First-principles data

Q: What does r²SCAN+U give for Sr2Pb2SmCu3O8 in P4/mmm (remark: 4f levels left out)?
A: The energy above the convex hull is 10 meV per atom, the ρ is 7.56 g/cm3, the net magnetic moment excluding 4f moments is 0.00 μB per formula unit and the DFT+SOC formation energy is -1.948 eV/atom.

Experimentally, BaCu2GeSe4 (trigonal, P31) has a density of 5.451 g/cm³ (from X-ray cell).
Q: What does r²SCAN+rVV10 give for BaCu2GeSe4 in I222?
A: The energy above the convex hull is 51 meV per atom, the E_coh is 3.97 eV/atom and the ρ is 5.35 g/cm3.

Q: What does r²SCAN+U+rVV10 give for Mn2Cl3F in C2/m?
A: The energy above the convex hull is 40 meV per atom and the ρ is 2.90 g/cm3.

Q: What does r²SCAN+rVV10 give for K2BiPuSe4 in P2/m?
A: The energy above the convex hull is 0.0 meV per atom, the E_coh is 3.75 eV/atom, the ρ is 5.86 g/cm3 and the DFT+SOC formation energy is -1.333 eV/atom.

Q: What does r²SCAN+rVV10 give for SrCaBiI in R-3m?
A: The energy above the convex hull is 48 meV per atom, the E_coh is 3.43 eV/atom, the ρ is 4.76 g/cm3 and the DFT+SOC formation energy is -1.368 eV/atom.

Task: estimate the r²SCAN result for CuGaZrSe3 in Cmcm.
Answer: energy above the convex hull 135 meV per atom, E_coh 4.22 eV/atom and ρ 5.78 g/cm3

Q: What does r²SCAN give for K2PtCl4F2 in I4/mmm?
A: The energy above the convex hull is 35 meV per atom, the E_coh is 3.33 eV/atom, the ρ is 3.59 g/cm3 and the DFT+SOC formation energy is -1.743 eV/atom.

Task: estimate the r²SCAN+rVV10 result for TlV3O6(SeO3)2 in P63.
Answer: energy above the convex hull 0.0 meV per atom, E_coh 5.01 eV/atom, ρ 4.82 g/cm3 and DFT+SOC formation energy -1.844 eV/atom

Task: estimate the r²SCAN+U result for Ra2UHfO6 in Fm-3m.
Answer: energy above the convex hull 2 meV per atom and ρ 9.70 g/cm3

Task: estimate the r²SCAN result for LiTaIrAl in F-43m.
Answer: energy above the convex hull 0.0 meV per atom, E_coh 5.81 eV/atom, ρ 11.75 g/cm3 and DFT+SOC formation energy -0.757 eV/atom

Q: What does r²SCAN give for Ce3ONSe2 in C2/m (remark: One structure of this formula that might lie lower, Ce3ONSe2 (from the Materials Project, space group Cm, with 21 atoms in its primitive cell), went uncalculated, so the energy above the hull may be too low)?
A: The energy above the convex hull is 2 meV per atom.

Task: estimate the r²SCAN+rVV10 result for Ag2MnGeSe4 in Pmn21.
Answer: energy above the convex hull 21 meV per atom, E_coh 3.47 eV/atom and ρ 5.48 g/cm3

Task: estimate the r²SCAN+U result for KZn2UCl8 in R-3.
Answer: energy above the convex hull 59 meV per atom and ρ 3.41 g/cm3

Experiment gives CsMoO2F3 (phase not stated) a density of 4.21 g/cm³ (X-ray density, powder X-ray diffraction).
Task: estimate the r²SCAN result for CsMoO2F3 in Imma.
Answer: energy above the convex hull 0.0 meV per atom, E_coh 4.80 eV/atom and ρ 4.11 g/cm3

Task: estimate the r²SCAN+rVV10 result for Ba5GeSb2 in Pnma.
Answer: energy above the convex hull 0.0 meV per atom, E_coh 3.69 eV/atom, ρ 5.13 g/cm3 and DFT+SOC formation energy -1.094 eV/atom

Q: What does r²SCAN+U give for Ag2CoF4 in Pbca?
A: The energy above the convex hull is 25 meV per atom and the ρ is 6.10 g/cm3.